Calculated properties

Calculations on Cd<sub>2</sub>Hg<sub>3</sub>STe<sub>4</sub> (Cm, monoclinic) with r2SCAN+D3(BJ)-ATM yield an average volume per atom of 32.8 Å³ per atom. Calculations on MgAl2Se4 (R-3m) with r2SCAN + SOC yield a σ/τ (undoped, 900 K) of 0.00021 ×10¹⁸ per Ω m s. Calculations on RbAuF<sub>6</sub> (R-3, rhombohedral) with r2SCAN meta-GGA yield an electron effective mass m<sub>n</sub>* (density of states) of 25 m0, a conduction band effective density of states N<sub>c</sub> at room temperature of 3.1e+21 cm^-3, a spacing of the two lowest CBs of 0.00 eV, a hole effective mass m<sub>p</sub>* of 6.0 m0, a m*<sub>DOS</sub>,h of 12 m0 and a N<sub>v</sub> at room temperature of 1e+21 cm^-3. With r2SCAN+U, we obtain for lukechangite Na<sub>3</sub>Ce<sub>2</sub>(CO<sub>3</sub>)<sub>4</sub>F a B/G ratio of 2.92, a longitudinal wave velocity of 5.54 km/s, a transverse speed of sound of 2.69 km/s, an average elastic wave velocity v<sub>m</sub> of 3.02 km/s, a Debye temperature T<sub>D</sub> of 398 K and a minimum lattice thermal conductivity of 1.2 W/m-K. With r2SCAN meta-GGA, we obtain for Be5Te3Se2 (I-4m2) an average volume per atom of 20.4 Å³ per atom. Calculations on Rh<sub>2</sub>ZrSi (Cmcm, orthorhombic) with r2SCAN meta-GGA yield a (ρλ)_max (worst transport axis) of 26.1 ×10⁻¹⁶ Ω m². Calculations on Cr<sub>2</sub>Ni<sub>9</sub>Sb (P4/mmm, tetragonal) with r2SCAN meta-GGA yield an average volume per atom of 11.5 Å³ per atom. With r2SCAN meta-GGA, we obtain for Mg12Zn6Ga (R-3) an Im ε<sub>inter</sub> at ħω = 0.5 eV of 202, an Im ε<sub>inter</sub> at ħω = 0.75 eV of 120, an Im ε<sub>inter</sub> at ħω = 1 eV of 70, an Im ε<sub>inter</sub> at ħω = 1.25 eV of 50, an Im ε<sub>inter</sub> at ħω = 1.5 eV of 39 and an Im ε<sub>inter</sub> at ħω = 2 eV of 16. Calculations on C5H8NO8PSr2 (P-1) with r2SCAN+rVV10 yield a m* of holes at 5° from the normal to (001) of 12 m0 and a hole effective mass at 15° from [110] of 19 m0. Calculations on valence-band holes in Ag<sub>2</sub>Te<sub>2</sub>O<sub>7</sub> (Imma, orthorhombic) with r2SCAN + SOC (remark: The undoped crystal's own electrons and holes change the coefficient by 10 μV/K or more up to 10²¹ per cm³ at 300 K, up to 10²¹ at 600 K and up to 10²¹ at 900 K, and the second set's often at heavier doping and lower temperature too. Those values, of which some even have their sign reversed, hang on the overlap, and on giving electrons and holes the same relaxation time. r2SCAN can close a real gap. HSE06 gives these bands a gap of 0.65 eV; The holes are so heavy that they may hop rather than move in bands, which the calculation assumes) yield a thermoelectric power at 600 K and a carrier density of 1e+18 cm⁻³ of -81 uV/K, a thermoelectric power at 600 K and a carrier density of 1e+19 cm⁻³ of -81 uV/K, a thermoelectric power at 600 K and a carrier density of 1e+20 cm⁻³ of -79 uV/K and a thermoelectric power at 600 K and a carrier density of 1e+21 cm⁻³ of -25 uV/K. Calculations on CoSc<sub>3</sub>O<sub>6</sub> (R-3, rhombohedral) (temperature: 300) with Boltzmann equation in r2SCAN yield a directionally averaged lattice contribution to the thermal conductivity at room temperature (DFT, r2SCAN) of 20.0 W/m-K, a worst-direction phonon thermal conductivity k<sub>ph</sub> at room temperature (Boltzmann transport, r2SCAN) of 18.19 W/m-K, a ratio of maximum to minimum directional lattice thermal conductivity at room temperature from the Boltzmann transport equation with the r2SCAN functional of 1.15, a mean relative spectral width of the phonon modes at room temperature from Boltzmann transport theory at the r²SCAN level of 0.84 % and an off-diagonal share of the lattice thermal conductivity at room temperature from r2SCAN Boltzmann transport of 3.02 %. Calculations on RbBa4Zr4N8F (P4/nmm) with r2SCAN meta-GGA yield a mass density of 5.51 g/cm³, a formation energy ΔE<sub>cp</sub> relative to the most competing phases of 10 meV/atom and a crystal binding energy relative to isolated atoms of 5.61 eV/atom. With r2SCAN meta-GGA, we obtain for In<sub>4</sub>Sn (C2/m, monoclinic) ((001) biaxial strain, ε = -0.75%) a computed electronic band gap of 0.00 eV. With r2SCAN+rVV10, we obtain for K<sub>4</sub>NaBi<sub>11</sub>Fe<sub>12</sub>O<sub>38</sub> (I-4m2, tetragonal) a shear modulus of elasticity of 19 GPa and an E of 55 GPa. With r2SCAN meta-GGA, we obtain for ZrVIr (Imma, orthorhombic) a bulk modulus K of 217 GPa. Calculations on the (210) surface of cubic ruthenium(VIII) oxide with r2SCAN meta-GGA yield an E<sub>surf</sub> of 0.07 J/m2. With r2SCAN meta-GGA, we obtain for Sr<sub>2</sub>Pd<sub>4</sub>CuAs<sub>3</sub> (P-4m2, tetragonal) an optical dielectric constant (real part, 633 nm) of -1.8 and an ε<sub>2</sub> at 633 nm of 13. With r2SCAN+rVV10 with HSE06 band edges, we obtain for CsAu(110) (Pm-3m) grown on As<sub>2</sub>Se<sub>3</sub>(010) (P2<sub>1</sub>/c) a valence band offset of CsAu with respect to As<sub>2</sub>Se<sub>3</sub> of 0.947 eV and a conduction band offset of CsAu with respect to As<sub>2</sub>Se<sub>3</sub> of 0.0525 eV. With DD-RSH-CAM, we obtain for a Cu-on-Zn antisite defect in kesterite-type copper zinc tin sulfide a (-/0) thermodynamic transition level above the valence band edge of 0.94 eV and a (-/0) thermodynamic transition level below the conduction band edge of 0.80 eV. Calculations on RbAg3Te2 (P-3m1) with r2SCAN+D4 yield a computed minimum direct band gap of 2.204 eV. With AM05, we obtain for Ti<sub>3</sub>Ta<sub>3</sub>Si<sub>4</sub> (Amm2, orthorhombic) an electronic density of states near the Fermi level (within about 0.2 eV) of 0.333 states/eV per atom. Calculations on ZrCoGa (P-62m, hexagonal) with r2SCAN meta-GGA yield a shortest Co–Ga distance of 2.50 Å and a shortest Zr–Ga distance of 2.73 Å. Calculations on SrMg<sub>4</sub>La<sub>5</sub> (P4/mmm, tetragonal) with r2SCAN+SOC yield an electronic density of states near the Fermi level (within about 0.4 eV) of 1.108 states/eV per atom. With r2SCAN meta-GGA, we obtain for BaSr<sub>3</sub>Si<sub>2</sub> (Pmc2<sub>1</sub>, orthorhombic) an elastic stiffness C11 of 55.0 GPa, an elastic stiffness C12 of 22.3 GPa, an elastic stiffness C13 of 16.1 GPa, an elastic stiffness C22 of 52.9 GPa, an elastic stiffness C23 of 20.1 GPa and an elastic stiffness C33 of 45.2 GPa. With r2SCAN+rVV10, we obtain for La<sub>4</sub>As<sub>3</sub> (I-43d, cubic) (remark: metallic, and in good metals electrons carry most of the heat) a κ<sub>e</sub> at room temperature (Wiedemann–Franz, r2SCAN) of 3.3 W/m-K, a B/G ratio of 2.01, a longitudinal wave velocity of 4.12 km/s, a transverse speed of sound of 2.25 km/s, an average elastic wave velocity v<sub>m</sub> of 2.51 km/s, a Debye temperature T<sub>D</sub> of 247 K and a minimum lattice thermal conductivity of 0.52 W/m-K. Calculations on La<sub>3</sub>Ag<sub>2</sub>Ga (P4/mmm, tetragonal) with r2SCAN meta-GGA yield a volume-specific absorption cross-section σ<sub>abs</sub>/V of a small sphere in H₂O (400–700 nm) of 22 μm²/μm³ and a volume-specific absorption cross-section σ<sub>abs</sub>/V of a small sphere in H₂O (700–1350 nm) of 5.1 μm²/μm³. With r2SCAN meta-GGA, we obtain for Ca<sub>4</sub>Ni<sub>3</sub>Cu (Pmm2, orthorhombic) an average partial charge on calcium by Bader partitioning of 1.28 e, an average partial charge on nickel by Bader partitioning of -1.31 e and an average partial charge on copper by Bader partitioning of -1.21 e. With PBE0, we obtain for Hf on Zr's site next to La on Zr's site in monoclinic ZrO2 (P21/c) a (-/0) thermodynamic transition level above the valence band edge of 1.14 eV. With r2SCAN+U+rVV10 shifted to the HSE06 gap, we obtain for Cs<sub>3</sub>VCl<sub>6</sub> (P2<sub>1</sub>/c, monoclinic) a photon energy at which the direct absorption coefficient reaches 1 μm⁻¹ of 3.23 eV, a computed E<sub>onset</sub> − E<sub>g</sub> of 0.09 eV, a photon energy at which the direct absorption coefficient reaches 10 μm⁻¹ of 4.48 eV, a direct contribution to the absorption coefficient at 589 nm of 0.00 per μm and a photovoltaic efficiency limit of a 0.5 μm film from direct optical transitions of 0.4 %. In experiments on Sr2Cu2O5 (Pbam), a = 5.424, b = 10.837, c = 3.731 Å (powder X-ray diffraction, on the paper's own axes). With r2SCAN meta-GGA, we obtain for Sr<sub>2</sub>Cu<sub>2</sub>O<sub>5</sub> (Pbam, orthorhombic) (ε_[100] = -1.2%, uniaxial) a lattice parameter a of 5.412 Å, a lattice parameter b of 10.92 Å, a c of 3.715 Å, a mass density of 5.782 g/cm³, an average distance from each atom to its closest neighbor of 2.022 Å and a shortest Cu–X distance (X in the first shell) of 1.834 Å. With DFT (PBEsol), we obtain for the (100) surface of MoSn5 (I4/mcm) (10.7 Å film) an electronic density of states near the Fermi level (within about 0.2 eV) of 0.609 states/eV per atom. With r2SCAN meta-GGA, we obtain for the (001) surface of Ca2Cu5Al5 (Pmmm) (ending in Cu over 2 Al) a workfunction of 4.43 eV.